Task: estimate the r2SCAN+rVV10 result for C26H24CoN10O4S4 (P-1).
Answer: ΔE_hull 237 meV per atom, cohesive energy (E_coh) 4.94 eV per atom and mass per unit volume 1.69 g/cm³

Q: What does r2SCAN meta-GGA give for YBiGeO5 (Pbca)?
A: The m*_DOS (electrons) is 0.56 mₑ, the CB effective density of states at 300 K is 1.1e+19 cm⁻³, the energy distance from the lowest conduction band to the next is 0.30 eV, the effective mass (holes) is 5.1 mₑ, the density of states effective mass of holes is 6.7 mₑ and the valence band effective density of states Nv at 300 K is 4.3e+20 cm⁻³.

Task: estimate the r2SCAN meta-GGA result for In2GaAlSb4 (Amm2) (biaxial ε∥ = +0.5%, (001) plane).
Answer: strain-induced change in total energy 0.366 meV per atom and average in-plane stress (tensile positive) 0.369 GPa

Task: estimate the r2SCAN meta-GGA result for CsDyCdSe3 (Cmcm).
Answer: average volume per atom 32.0 Å^3/atom
Measurements on CsDyCdSe3 (Cmcm) find a volume of 31.00 Å³/atom (153 K, diffraction).

Task: estimate the r2SCAN meta-GGA result for MgCd2ZnTe4 (R3m) (under biaxial strain of -2.25% in the (0001) plane, other dimensions fixed).
Answer: harmonic mean of the directional hole effective masses 0.340 mₑ, strain-induced change in total energy 11.13 meV per atom and average in-plane stress (tensile positive) -2.368 GPa

Q: What does r2SCAN+rVV10 give for amorphous (HfO2)0.59(ZrO2)0.35(BaO)0.06 (remark: a learned potential made the glass)?
A: The clamped-ion relative permittivity is 4.35 and the relative permittivity εr (static) is 21.4.

Task: estimate the r2SCAN meta-GGA result for ZrTi5Zn6 (Immm).
Answer: nearest-neighbour bond length d(Ti–Zn) 2.66 Å and nearest-neighbour bond length d(Zr–Zn) 2.82 Å

Q: What does HSE06 hybrid DFT give for stannite-type copper zinc tin selenide?
A: The calculated minimum direct band gap is 0.631 eV.
In the lab, Cu2ZnSnSe4 (I-4) shows a band gap of 1.0 eV (direct).